Calculations on C19H15FO2 (space group P-1) with r²SCAN with spin–orbit coupling yield a SOC-corrected r2SCAN band gap of 2.88 eV. With r²SCAN with spin–orbit coupling, we obtain for ZrCa2O4 (space group Pbam) a SOC-corrected r2SCAN band gap of 4.37 eV. Calculations on RbNbO8P2 (space group P2_1/c) with r²SCAN with spin–orbit coupling yield a SOC-corrected r2SCAN band gap of 3.90 eV. Calculations on CdSb2S3Br2 (space group C2/m) with r²SCAN with spin–orbit coupling yield a SOC-corrected r2SCAN band gap of 1.67 eV. With r²SCAN with spin–orbit coupling, we obtain for GaNaP2Se6 (space group P-31c) a SOC-corrected r2SCAN band gap of 1.46 eV. Calculations on C9H12Cl2NO4P (space group P-1) with r²SCAN with spin–orbit coupling yield a SOC-corrected r2SCAN band gap of 2.72 eV. Calculations on C7H7NO3 (space group P-1) with r²SCAN with spin–orbit coupling yield a SOC-corrected r2SCAN band gap of 2.71 eV. Calculations on Sc4O4Se3 (space group Amm2) with r²SCAN with spin–orbit coupling yield a SOC-corrected r2SCAN band gap of 0.89 eV. Calculations on Na3H5Se4O16 (space group P-1) with r²SCAN with spin–orbit coupling yield a SOC-corrected r2SCAN band gap of 4.55 eV. When SnSe2 (P-3m1) is measured, the band gap is 1.31 eV (indirect absorption edge at 5-300 K). With r²SCAN with spin–orbit coupling, we obtain for 4H-SnSe2 a SOC-corrected r2SCAN band gap of 0.70 eV. With r²SCAN with spin–orbit coupling, we obtain for AgYBaSe3 (space group Cmcm) a SOC-corrected r2SCAN band gap of 1.56 eV. Calculations on Ca2Bi2O5 (space group P21/c) with r²SCAN with spin–orbit coupling yield a SOC-corrected r2SCAN band gap of 2.20 eV.